Computed values

HSE06 with r²SCAN's spin-orbit shift predicts that the 2D heterostructure HfNCl/PtTe2 has a theoretical lower sheet's gap of 0.646 eV and a theoretical upper sheet's gap of 3.37 eV. r2SCAN meta-GGA predicts that Sr2Ni2Ag (Immm, orthorhombic) has a mean Bader basin volume (Sr) of 19.8 Å³, a mean Bader basin volume (Ni) of 21.9 Å³ and a mean Bader basin volume (Ag) of 27.1 Å³. r²SCAN+rVV10 gives CuScGeTe3 (Cmcm, orthorhombic) an electrons per atom (filled shells, Ge 4p) of 2.1, an electrons per atom (filled shells, Te 5s) of 1.8, a band centre from the Fermi level (filled shells, Te 5s) of -11.48 eV, an electrons per atom (filled shells, Te 5p) of 4.5 and a band centre from the Fermi level (filled shells, Te 5p) of -3.01 eV. r2SCAN meta-GGA predicts that filled skutterudite TbFe4P12 has a permittivity at 633 nm (ε1) of 23 and a permittivity at 633 nm (ε2) of 15. HSE06 hybrid DFT gives a S interstitial in ZnS (P3m1, trigonal) a transition level above valence band (+2/+1) of 0.28 eV, a transition level below conduction band (+2/+1) of 3.10 eV, a transition level above valence band (+1/0) of 0.57 eV, a transition level below conduction band (+1/0) of 2.81 eV, a transition level above valence band (0/-2) of 3.12 eV and a transition level below conduction band (0/-2) of 0.26 eV. r2SCAN meta-GGA predicts that Co2Ni5Pd4 (C2/m, monoclinic) has a plasma frequency of 5.49 eV, a rms Fermi velocity of 3.93 ×10⁵ m/s, a resistivity times mean free path of 9.03 ×10⁻¹⁶ Ω m², a lowest plasma frequency of 5.19 eV, a highest plasma frequency of 5.71 eV and a resistivity times mean free path along best axis of 8.05 ×10⁻¹⁶ Ω m². r2SCAN meta-GGA gives Mg8ZnIn5 (I-4, tetragonal) an interband ε2 (3 eV) of 5.6 and an interband ε2 (5 eV) of 1.2. r2SCAN meta-GGA predicts that Sc5Pd2Ga5 (Immm, orthorhombic) has an electrons per atom (filled shells, Sc 3d) of 1.8, a band centre from the Fermi level (filled shells, Sc 3d) of -1.62 eV, an electrons per atom (filled shells, Pd 4d) of 9.2, a band centre from the Fermi level (filled shells, Pd 4d) of -3.71 eV, an electrons per atom (filled shells, Ga 4s) of 1.2 and a band centre from the Fermi level (filled shells, Ga 4s) of -6.63 eV. r2SCAN meta-GGA gives TaRu3 (R-3m, rhombohedral) an elastic constant (C11) of 443 GPa, an elastic constant (C12) of 254 GPa, an elastic constant (C13) of 188 GPa, an elastic constant (C33) of 531 GPa, an elastic constant (C44) of 113 GPa and an elastic constant (C14) of -12.8 GPa. r2SCAN meta-GGA gives La2ScCrS6 (P21/c) (at 600 K) a frequency below which heat is carried in 100 nm grains (50%) of 53 cm-1 and a frequency below which heat is carried in 100 nm grains (90%) of 224 cm-1. r2SCAN meta-GGA predicts that Ru3Pd on amorphous Al2O3 (remark: a learned potential made the glass) has a work function of the parted electrode of 4.523 eV and a unrelaxed work of separation of 1.316 J/m². DFT (PBEsol) gives wurtzite InAs a theoretical band gap of 0.00 eV. In experiments on InAs (wurtzite, P63mc), the band gap is 0.48 eV (nanostructure, 10 K, polarized photocurrent spectroscopy).